First-principles data

We ran PET-OMat corrected by r²SCAN, by thermodynamic integration on calcium neodymium ruthenium oxide (Ca2NdRuO6) (Pc, no. 7) and found that its heat of fusion by a potential corrected by DFT is 109 kJ/mol, its solid-to-liquid volume change predicted by a DFT-corrected ML potential is 5.0 % and its temperature of fusion (T_fus) is 1771 K. When Sr4GeSn (R-3m) is calculated with PBEsol, the lowest optical phonon frequency at Γ (imaginary shown as negative) is 59.98 cm-1, the average linear thermal expansion coefficient at 300 K is 15.63 10⁻⁶/K, the mode-averaged Grüneisen parameter at T = 300 K is 1.251, the Cp (300 K) is 149.46 J/(mol K) and the entropy S at T = 298.15 K is 277.14 J/(mol K). When xenon(IV) fluoride (XeF4) (P21/c, no. 14) is calculated with r²SCAN+rVV10, the phonon entropy Sph(50 K) is 24.5 J/(mol K), the phonon entropy Sph(100 K) is 60.5 J/(mol K), the phonon entropy Sph(200 K) is 116.0 J/(mol K), the phonon entropy Sph(298 K) is 156.5 J/(mol K), the phonon entropy Sph(600 K) is 236.0 J/(mol K) and the phonon entropy Sph(1000 K) is 298.5 J/(mol K). As measured, XeF4 (P21/c) has a standard entropy of 167 J/(mol K) (solid). We ran r²SCAN on nickel indium sulfide (Ni2InS3) (Pc, no. 7) and found that its energy above hull (E_hull) is 68 meV atom⁻¹, its cohesive energy Ec is 3.94 eV/atom, its total DOS at the Fermi energy is 0.19 per eV per atom, its band-structure Sommerfeld coefficient γ_band is 2.70 mJ/(mol K²) and its theoretical density is 4.73 g/cc. When MnAuSn (F-43m) is calculated with r²SCAN, the Cv (T = 50 K) is 31.5 J/(mol K), the Cv (T = 100 K) is 57.0 J/(mol K), the Cv (T = 200 K) is 69.6 J/(mol K), the Cv (T = 298 K) is 72.3 J/(mol K), the Cv (T = 600 K) is 74.1 J/(mol K) and the Cv (T = 1000 K) is 74.7 J/(mol K). When Nb3Au intermetallic (P4/mmm, no. 123) is calculated with PBEsol+DMFT, the γ is 9.184 mJ/(mol K²). In the lab, Nb3Au (A15, Pm-3n) shows a Sommerfeld coefficient of 22.84 mJ/(mol K²). When Mg5AuIn2 intermetallic (Pbam, no. 55) is calculated with r²SCAN, the energy above hull (E_hull) is 39 meV atom⁻¹, the cohesive energy Ec is 2.34 eV/atom, the total DOS at the Fermi energy is 0.35 per eV per atom, the band-structure Sommerfeld coefficient γ_band is 6.56 mJ/(mol K²), the theoretical density is 5.37 g/cc and the spin-orbit-corrected formation energy per atom is -0.251 eV/atom. When MoFeAl2 intermetallic (P4/mmm, no. 123) is calculated with r²SCAN, the energy above hull (E_hull) is 135 meV atom⁻¹, the cohesive energy Ec is 4.53 eV/atom, the total DOS at the Fermi energy is 0.28 per eV per atom, the band-structure Sommerfeld coefficient γ_band is 2.68 mJ/(mol K²) and the theoretical density is 6.14 g/cc. We ran r²SCAN on La3N2Cl (P63/mmc, no. 194) and found that its energy above hull (E_hull) is 0.0 meV atom⁻¹, its cohesive energy Ec is 5.53 eV/atom, its total DOS at the Fermi energy is 0.41 per eV per atom, its band-structure Sommerfeld coefficient γ_band is 5.82 mJ/(mol K²) and its theoretical density is 6.31 g/cc. When Hf2NiAl3 intermetallic (R-3m, no. 166) is calculated with r²SCAN, the energy above hull (E_hull) is 11 meV atom⁻¹, the cohesive energy Ec is 5.28 eV/atom, the total DOS at the Fermi energy is 0.32 per eV per atom, the band-structure Sommerfeld coefficient γ_band is 4.44 mJ/(mol K²), the theoretical density is 8.53 g/cc and the spin-orbit-corrected formation energy per atom is -0.589 eV/atom. When strontium gallium antimonide (Sr5Ga2Sb) (I4/mcm, no. 140) is calculated with r²SCAN, the energy above hull (E_hull) is 3 meV atom⁻¹, the cohesive energy Ec is 2.81 eV/atom, the total DOS at the Fermi energy is 0.39 per eV per atom, the band-structure Sommerfeld coefficient γ_band is 7.28 mJ/(mol K²), the theoretical density is 4.14 g/cc and the spin-orbit-corrected formation energy per atom is -0.660 eV/atom. When Ag2SnTe3 (Imm2) is calculated with r²SCAN+rVV10, the energy above hull (E_hull) is 41 meV atom⁻¹, the cohesive energy Ec is 3.00 eV/atom, the total DOS at the Fermi energy is 0.09 per eV per atom, the band-structure Sommerfeld coefficient γ_band is 1.26 mJ/(mol K²), the theoretical density is 6.03 g/cc and the spin-orbit-corrected formation energy per atom is -0.114 eV/atom. We ran r²SCAN on Zr2Rh2Ag intermetallic (P4/mbm, no. 127) and found that its energy above hull (E_hull) is 74 meV atom⁻¹, its cohesive energy Ec is 5.65 eV/atom, its total DOS at the Fermi energy is 0.61 per eV per atom, its band-structure Sommerfeld coefficient γ_band is 7.20 mJ/(mol K²) and its theoretical density is 9.08 g/cc. We ran r²SCAN on yttrium nickel silicide (Y3Ni3Si) (C2/m, no. 12) and found that its energy above hull (E_hull) is 29 meV atom⁻¹, its cohesive energy Ec is 4.97 eV/atom, its total DOS at the Fermi energy is 0.75 per eV per atom, its band-structure Sommerfeld coefficient γ_band is 12.32 mJ/(mol K²) and its theoretical density is 5.85 g/cc. When LaCuI (P-3m1) is calculated with r²SCAN+rVV10, the energy above hull (E_hull) is 33 meV atom⁻¹, the cohesive energy Ec is 4.17 eV/atom, the total DOS at the Fermi energy is 0.54 per eV per atom, the band-structure Sommerfeld coefficient γ_band is 3.84 mJ/(mol K²), the theoretical density is 5.98 g/cc and the spin-orbit-corrected formation energy per atom is -0.894 eV/atom. We ran r²SCAN on manganese phosphide (Mn4P3) (C2/m, no. 12) and found that its energy above hull (E_hull) is 2 meV atom⁻¹, its cohesive energy Ec is 3.85 eV/atom, its total DOS at the Fermi energy is 0.42 per eV per atom, its band-structure Sommerfeld coefficient γ_band is 7.00 mJ/(mol K²) and its theoretical density is 5.46 g/cc. We ran r²SCAN on YAm6O12 (R-3) and found that its energy above hull (E_hull) is 14 meV atom⁻¹, its cohesive energy Ec is 6.01 eV/atom, its total DOS at the Fermi energy is 0.56 per eV per atom, its band-structure Sommerfeld coefficient γ_band is 25.1 mJ/(mol K²), its theoretical density is 10.31 g/cc and its spin-orbit-corrected formation energy per atom is -3.354 eV/atom. We ran r²SCAN on La3O2Se2 (C2/m, no. 12) and found that its energy above hull (E_hull) is 88 meV atom⁻¹, its cohesive energy Ec is 6.20 eV/atom, its total DOS at the Fermi energy is 0.30 per eV per atom, its band-structure Sommerfeld coefficient γ_band is 4.90 mJ/(mol K²) and its theoretical density is 6.22 g/cc. When VMnIrPt intermetallic (Pmmm, no. 47) is calculated with PBEsol+DMFT, the γ is 34.168 mJ/(mol K²). We ran r²SCAN on La3Fe intermetallic (Pnma, no. 62) and found that its energy above hull (E_hull) is 146 meV atom⁻¹, its cohesive energy Ec is 3.97 eV/atom, its total DOS at the Fermi energy is 0.84 per eV per atom, its band-structure Sommerfeld coefficient γ_band is 7.92 mJ/(mol K²) and its theoretical density is 6.37 g/cc. When NiAl7 intermetallic (Fm-3m, no. 225) is calculated with PBEsol+DMFT, the γ is 8.480 mJ/(mol K²). When filled skutterudite LaOs4Sb12 is calculated with r²SCAN, the energy above hull (E_hull) is 0.0 meV atom⁻¹, the cohesive energy Ec is 4.20 eV/atom, the total DOS at the Fermi energy is 0.58 per eV per atom, the band-structure Sommerfeld coefficient γ_band is 23.1 mJ/(mol K²), the theoretical density is 9.54 g/cc and the spin-orbit-corrected formation energy per atom is -0.253 eV/atom. When it is measured, the Sommerfeld coefficient is 36 mJ/(mol K²) (roughly, from the heat capacity). We ran PBEsol+DMFT on hafnium cobalt antimonide (Hf2CoSb) (P21/m, no. 11) and found that its γ is 6.688 mJ/(mol K²). When MnSi(BO3)2 (R-3, no. 148) is calculated with r²SCAN+U, the phonon entropy Sph(50 K) is 3 J/(mol K), the phonon entropy Sph(100 K) is 18 J/(mol K), the phonon entropy Sph(200 K) is 64 J/(mol K), the phonon entropy Sph(298 K) is 112 J/(mol K), the phonon entropy Sph(600 K) is 236 J/(mol K) and the phonon entropy Sph(1000 K) is 348 J/(mol K). We ran PBEsol+DMFT on ZrV5O3 (P31m) and found that its γ is 28.422 mJ/(mol K²). We ran PET-OMAD-S (machine-learned potential) on magnesium aluminum selenide (MgAl2Se4) (I-42m, no. 121) and found that its lowest optical phonon frequency at Γ (imaginary shown as negative) is 84.58 cm-1, its average linear thermal expansion coefficient at 300 K is 11.42 10⁻⁶/K, its mode-averaged Grüneisen parameter at T = 300 K is 0.834, its Cp (300 K) is 160.16 J/(mol K) and its entropy S at T = 298.15 K is 225.54 J/(mol K). When Mg2AuGa3 intermetallic (Pmm2, no. 25) is calculated with r²SCAN, the energy above hull (E_hull) is 46 meV atom⁻¹, the cohesive energy Ec is 2.81 eV/atom, the total DOS at the Fermi energy is 0.27 per eV per atom, the band-structure Sommerfeld coefficient γ_band is 3.84 mJ/(mol K²), the theoretical density is 6.89 g/cc and the spin-orbit-corrected formation energy per atom is -0.261 eV/atom. We ran r²SCAN on Ba2Mg12In5 intermetallic (R-3m, no. 166) and found that its energy above hull (E_hull) is 56 meV atom⁻¹, its cohesive energy Ec is 2.12 eV/atom, its total DOS at the Fermi energy is 0.31 per eV per atom, its band-structure Sommerfeld coefficient γ_band is 13.7 mJ/(mol K²) and its theoretical density is 3.82 g/cc. We ran r²SCAN on BaGa2Sb2O7 (R32, no. 155) and found that its phonon entropy Sph(50 K) is 49 J/(mol K), its phonon entropy Sph(100 K) is 119 J/(mol K), its phonon entropy Sph(200 K) is 232 J/(mol K), its phonon entropy Sph(298 K) is 318 J/(mol K), its phonon entropy Sph(600 K) is 499 J/(mol K) and its phonon entropy Sph(1000 K) is 646 J/(mol K). When TiCoAl (P-62m) is calculated with PBEsol+DMFT, the γ is 5.730 mJ/(mol K²). We ran r²SCAN on Zr2Nb4C3P3 (C2/c, no. 15) and found that its energy above hull (E_hull) is 16 meV atom⁻¹, its cohesive energy Ec is 6.86 eV/atom, its total DOS at the Fermi energy is 0.26 per eV per atom, its band-structure Sommerfeld coefficient γ_band is 7.2 mJ/(mol K²) and its theoretical density is 6.62 g/cc. When AlSbSe4 (C2/m, no. 12) is calculated with r²SCAN+rVV10, the phonon entropy Sph(50 K) is 27.0 J/(mol K), the phonon entropy Sph(100 K) is 78.0 J/(mol K), the phonon entropy Sph(200 K) is 160.2 J/(mol K), the phonon entropy Sph(298 K) is 215.4 J/(mol K), the phonon entropy Sph(600 K) is 316.8 J/(mol K) and the phonon entropy Sph(1000 K) is 392.4 J/(mol K).